CePd2Ga2 (P4/nmm) / r2SCAN meta-GGA / average volume per atom 19 Å^3/atom
TlCeP2Se6 (P21/c) / r2SCAN+rVV10 / calculated minimum direct band gap 0.98 eV / calculated fundamental gap including spin–orbit effects 0.91 eV
AlAs–GaP0.6875Sb0.3125 heterointerface (substrate: GaAs(001)) / HSE06 + spin-orbit coupling / barrier height for holes going from AlAs to GaP0.6875Sb0.3125 -0.744 eV / calculated band gap of AlAs 1.971 eV / calculated band gap of GaP0.6875Sb0.3125 1.456 eV
KBO2 (R-3c) / PET-MAD (a learned potential that was trained on r2SCAN), at its own relaxed structure and not DFT's / formation energy per atom -2.5 eV atom⁻¹; vs experiment: formation enthalpy = -981.6 kJ/mol (298.15 K)
C11H11BrS3Si (P-1) / r2SCAN+rVV10 / me* at 2° from a 0.35 m₀ / me* at 12° from [01−1] 7.1 m₀ / me* at 10° from [1−1−1] 10 m₀
tephroite (Mn2SiO4), (100) surface / r2SCAN+U / surface ionization potential (IP) 4.5 eV
rhombohedral C60 polymer (C) / r2SCAN+rVV10 / average volume per atom 10 Å^3/atom; vs experiment: volume = 9.95 Å³/atom (diffraction)
K2LiIrF6 (Fm-3m) / r2SCAN meta-GGA / hull distance 0.0 meV per atom / atomization energy per atom 4.14 eV atom⁻¹ / crystal density 4.96 g/cc / formation energy with SOC -2.581 eV atom⁻¹
Fm-3m Li3Sb(110) on F-43m ScPdSb(110) / r2SCAN+rVV10 / ideal work of separation 1.95 J/m2 / smallest cross-interface atomic separation 2.63 angstrom / interface dipole potential step ΔV -0.23 eV
ScPTe (Pnma) / r2SCAN meta-GGA / reflectivity for light of wavelength 450 nm 50 % / reflectivity for light of wavelength 550 nm 50 % / reflectivity for light of wavelength 633 nm 48 % / reflectivity for light of wavelength 650 nm 48 %
NiPd5InSn (Amm2) / DFT (PBEsol) / average volume per atom 15 Å^3/atom
CoRuGa2 (P4/mmm) / r2SCAN meta-GGA / ε′(633 nm) -1.2 / dielectric loss factor ε″ at 633 nm wavelength 20